According to r2SCAN+rVV10, ordered In0.25Ga0.125Al0.625As (space group P-42m) has a volume of 24 Å^3/atom. According to HSE06@PBE, barium magnesium antimonide (BaMg2Sb2) (space group P-3m1) (biaxially strained by +1.6% in the (0001) plane, cell otherwise fixed) has a calculated Eg^dir of 1.962 eV. According to r2SCAN+rVV10, Ca2SnSbI5 (space group P3m1) has a ΔEf of -1.3 eV per atom. At the r2SCAN+rVV10 level, lithium beryllium selenide (Li2BeSe2) (space group P-4m2) shows a ΔEf of -1.1 eV per atom. At the PBEsol+DMFT at 600 K with a fixed double counting, paramagnetic level, monoclinic NiCo2Se4 (double counting: fixed, kelvin: 600) shows a DMFT bandgap Eg in the PM phase of 0.0 eV, a m*/m_band (DMFT) of 1.5, a Sommerfeld coefficient γ per formula unit from DMFT of 16.2 mJ/(mol K²), a largest screened local moment along one axis from paramagnetic DMFT of 0.3 μ_B and a highest DMFT-calculated instantaneous local moment along the quantization axis of 1.37 μ_B. At the r2SCAN level, Ac2BiO3Br3 (space group C2/m) shows a ΔEf of -2.6 eV per atom. According to TPSS, wurtzite AlSb (space group P63mc) has a volume of 30 Å^3/atom. In experiments on AlSb (F-43m), the volume is 28.86 Å³/atom (diffraction). At the PET-OMat-S (machine-learned potential) level, the (100) surface of Hf4PtCd (space group C2/m) (11.3 Å film) shows a surface energy per unit area of 2.1 J m-2. At the r2SCAN level, CeZrN2Se (space group P3m1) shows a theoretical density of 6.61 g/cm³, an energy above the convex hull of competing phases of 45 meV/atom and an energy of cohesion of 6.20 eV per atom. At the PBEsol level, barium niobium oxide (Ba2Nb2O7) (space group Ima2) shows a static εr of 42. At the r2SCAN+U level, rubidium lithium cobalt fluoride (Rb2LiCoF6) (space group R-3m) shows a ΔEf of -2.8 eV per atom. According to r2SCAN+rVV10, rubidium thallium nickel sulfide (RbTlNi3S4) (space group R3m) has a theoretical density of 4.93 g/cm³, an energy above the convex hull of competing phases of 11 meV/atom and an energy of cohesion of 4.03 eV per atom. According to PBEsol, Na2GeO3 (space group Cmc21) (-1.5% biaxial strain parallel to (001)) has a me* of 0.42 m0. According to PBE, vanadium on the hafnium site in ordered Hf0.2Zr0.8O2 (space group I4/m) (1 of 4 replaced) (remark: doubtful) has an energy of substitution of 4.9 eV. At the r2SCAN+rVV10 with independent particles and HSE06's gap level, sodium indium telluride (NaInTe2) (space group I4/mcm) shows an electronic contribution to the relative permittivity at the independent-particle level of 8.20, a spread of the absorption onset energy E_onset between polarisations of 0.19 eV, a theoretical maximum solar cell efficiency for a film 500 nm thick of 8.9 % and an abs. coeff. (589 nm) of 0.12 per μm. At the r2SCAN+U level, iron molybdenum oxide (Fe7MoO12) (space group C2/m) shows a theoretical density of 5.10 g/cm³ and an energy above the convex hull of competing phases of 60 meV/atom. At the HSE06@PBE level, half-Heusler HfPtGe (uniaxial strain ε = +1.6% along [001]) shows a calculated Eg^dir of 1.877 eV. According to r2SCAN, cobalt gallium sulfide (Co4GaS8) (space group F-43m) has a volume of 17 Å^3/atom. According to r2SCAN, Ta2NbN3S3 (space group Pmmn) has an effective hole mass mh* along the direction of largest mass of 3.44 m0, a VB1–VB2 splitting at the VBM of 0.48 eV, a minimum interband spacing to the next-higher band over near-edge electron states of 0.03 eV, a minimum VB1–VB2 splitting over states near the VBM of 0.38 eV, an absolute CBM offset between spin channels of 0.00 eV and a depth of the highest opposite-spin valence state below the valence band maximum of 0.00 eV. According to r2SCAN+rVV10, GaThN (space group P4/nmm) has a volume of 22 Å^3/atom. According to r2SCAN, averaged at 300 K, NaSr2SbO (space group Cmcm) has an average hole effective mass of 0.61 m0. At the r2SCAN level, calcium thorium sulfide (Ca2ThS3) (space group C2/m) shows a magnetic moment per atom of 0.0 μB per atom. At the PBE level, intermetallic Sr2Pt2Al (space group Immm) shows a magnetic moment per atom of 0.0 μB per atom. At the r2SCAN+rVV10 level, OsC2O2Cl2 (space group C2/c) shows a volume of 18 Å^3/atom. According to r2SCAN, ternary skutterudite Co2Ge3Te3 has a theoretical density of 7.20 g/cm³, an energy above the convex hull of competing phases of -39 meV/atom and an energy of cohesion of 3.63 eV per atom. According to PBEsol, Ti2CN (space group P4/mmm) has a bulk resistivity at room temperature of 14 uOhm cm. According to LDA, B2 InRh has a near-Fermi-level density of states (DOS, window half-width ≈ 0.2 eV) of 0.559 states/eV per atom, an average Fermi velocity of 4.078 10⁵ m/s, an orientationally averaged unscreened plasma frequency of 5.086 eV and a direction-averaged ρλ of 11.63 10⁻¹⁶ Ω m². At the SCAN level, cesium cadmium hydride (CsCdH3) (space group Pm-3m) shows a volume of 16 Å^3/atom. According to r2SCAN, the (103) face of intermetallic LaPt2Sn2 (space group P4/nmm) has a surface energy per unit area of 1.0 J m-2. According to PBEsol, potassium silver antimonide (KAg2Sb) (space group P21/m) has a ΔEf of -0.2 eV per atom. At the r2SCAN level, intermetallic ZrGa2Al (space group I4/mmm) shows a ΔEf of -0.6 eV per atom. According to HSE06, sodium lithium indium arsenide (Na2LiInAs2) (space group Ibam) has a calculated min. direct gap of 1.26 eV.